Computed values

* HoPtSi in Pnma: r2SCAN (remark: metallic, and in good metals electrons carry most of the heat) Wiedemann–Franz electronic thermal conductivity at room temperature 23 W m-1 K-1, ratio of bulk modulus to shear modulus 2.09, longitudinal acoustic velocity 4.50 km s⁻¹, S-wave velocity V_S 2.43 km s⁻¹, mean sound speed 2.71 km s⁻¹, Debye temperature 307 K, minimum lattice thermal conductivity 0.75 W m-1 K-1
* RhGa4Al in I4/mcm: r2SCAN (remark: metallic, and in good metals electrons carry most of the heat) Wiedemann–Franz electronic thermal conductivity at room temperature 13 W m-1 K-1, ratio of bulk modulus to shear modulus 3.20, longitudinal acoustic velocity 4.59 km s⁻¹, S-wave velocity V_S 2.15 km s⁻¹, mean sound speed 2.42 km s⁻¹, Debye temperature 284 K, minimum lattice thermal conductivity 0.77 W m-1 K-1
* TaIrCu4 in #216: r2SCAN (remark: metallic, and in good metals electrons carry most of the heat) PBEsol Wiedemann-Franz electronic thermal conductivity κ_el at room temperature 28 W m-1 K-1, ratio of bulk modulus to shear modulus 2.34, longitudinal acoustic velocity 5.15 km s⁻¹, S-wave velocity V_S 2.69 km s⁻¹, mean sound speed 3.00 km s⁻¹, Debye temperature 385 K, minimum lattice thermal conductivity 1.1 W m-1 K-1
* DyRhIn5 in #123: r2SCAN (remark: metallic, and in good metals electrons carry most of the heat) Wiedemann–Franz electronic thermal conductivity at room temperature 52 W m-1 K-1, ratio of bulk modulus to shear modulus 2.04, longitudinal acoustic velocity 3.89 km s⁻¹, S-wave velocity V_S 2.12 km s⁻¹, mean sound speed 2.36 km s⁻¹, Debye temperature 248 K, minimum lattice thermal conductivity 0.56 W m-1 K-1
* MgRhB in #180: r2SCAN (remark: metallic, and in good metals electrons carry most of the heat) Wiedemann–Franz electronic thermal conductivity at room temperature 5.8 W m-1 K-1, ratio of bulk modulus to shear modulus 2.08, longitudinal acoustic velocity 6.76 km s⁻¹, S-wave velocity V_S 3.66 km s⁻¹, mean sound speed 4.08 km s⁻¹, Debye temperature 525 K, minimum lattice thermal conductivity 1.5 W m-1 K-1
* ScPt6In in #123: r2SCAN (remark: metallic, and in good metals electrons carry most of the heat) Wiedemann–Franz electronic thermal conductivity at room temperature 41 W m-1 K-1, ratio of bulk modulus to shear modulus 2.68, longitudinal acoustic velocity 4.35 km s⁻¹, S-wave velocity V_S 2.17 km s⁻¹, mean sound speed 2.44 km s⁻¹, Debye temperature 288 K, minimum lattice thermal conductivity 0.76 W m-1 K-1
* CaZn3Ga in #107: r2SCAN (remark: metallic, and in good metals electrons carry most of the heat) PBEsol Wiedemann-Franz electronic thermal conductivity κ_el at room temperature 60 W m-1 K-1, ratio of bulk modulus to shear modulus 2.18, longitudinal acoustic velocity 4.38 km s⁻¹, S-wave velocity V_S 2.34 km s⁻¹, mean sound speed 2.61 km s⁻¹, Debye temperature 293 K, minimum lattice thermal conductivity 0.72 W m-1 K-1
* Rh3Si in #140: r2SCAN (remark: metallic, and in good metals electrons carry most of the heat) PBEsol Wiedemann-Franz electronic thermal conductivity κ_el at room temperature 14 W m-1 K-1, ratio of bulk modulus to shear modulus 2.84, longitudinal acoustic velocity 5.94 km s⁻¹, S-wave velocity V_S 2.91 km s⁻¹, mean sound speed 3.27 km s⁻¹, Debye temperature 410 K, minimum lattice thermal conductivity 1.2 W m-1 K-1
* Zr2AgAl in P4/mmm: r2SCAN (remark: metallic, and in good metals electrons carry most of the heat) Wiedemann–Franz electronic thermal conductivity at room temperature 21 W m-1 K-1, ratio of bulk modulus to shear modulus 2.78, longitudinal acoustic velocity 4.87 km s⁻¹, S-wave velocity V_S 2.40 km s⁻¹, mean sound speed 2.69 km s⁻¹, Debye temperature 299 K, minimum lattice thermal conductivity 0.75 W m-1 K-1
* La3Sb2Se in #164: r²SCAN+rVV10 (remark: metallic, and in good metals electrons carry most of the heat) κ_e at room temperature (Wiedemann–Franz, r2SCAN) 21 W m-1 K-1, ratio of bulk modulus to shear modulus 1.77, longitudinal acoustic velocity 4.17 km s⁻¹, S-wave velocity V_S 2.37 km s⁻¹, mean sound speed 2.63 km s⁻¹, Debye temperature 245 K, minimum lattice thermal conductivity 0.49 W m-1 K-1
* Ti4AlSn in #12: r2SCAN (remark: metallic, and in good metals electrons carry most of the heat) Wiedemann–Franz electronic thermal conductivity at room temperature 25 W m-1 K-1, ratio of bulk modulus to shear modulus 1.76, longitudinal acoustic velocity 6.34 km s⁻¹, S-wave velocity V_S 3.60 km s⁻¹, mean sound speed 4.00 km s⁻¹, Debye temperature 460 K, minimum lattice thermal conductivity 1.1 W m-1 K-1
* D022 TiAl3 in I4/mmm: r2SCAN (remark: metallic, and in good metals electrons carry most of the heat) Wiedemann–Franz electronic thermal conductivity at room temperature 77 W m-1 K-1, ratio of bulk modulus to shear modulus 1.19, longitudinal acoustic velocity 8.48 km s⁻¹, S-wave velocity V_S 5.34 km s⁻¹, mean sound speed 5.88 km s⁻¹, Debye temperature 700 K, minimum lattice thermal conductivity 1.7 W m-1 K-1; vs measured: Debye temperature 681 K (single crystal, 295 K, from elastic constants, ultrasonic velocities)